DFT results

Formula; Symmetry; measured; Method; Remark; Result
wurtzite CdS; P63mc; -; AM05; -; lowest optical phonon frequency at Γ (imaginary shown as negative) 43.97 1/cm
zinc-blende ZnSe; -; volume = 22.55 Å³/atom (diffraction); PBEsol; -; cell volume per atom 22.4 Å³ per atom
YGaN₂; #156; -; MACE-MPA-0 (machine-learned potential); without LO-TO splitting; top zone-centre optical mode 520 1/cm
ScAlN₂; #115; -; PBEsol on HSE06 bands + SOC; -; "Tr(μh)/3 at T = 300 K 51.46 cm2/V·s; hole mobility perpendicular to the c axis at 300 K 29.66 cm2/V·s; μh,c (300 K) 95.06 cm2/V·s; in-plane averaged hole mobility μh (strained plane, T = 300 K) 29.66 cm2/V·s; hole mobility perpendicular to the strained plane at 300 K 95.06 cm2/V·s"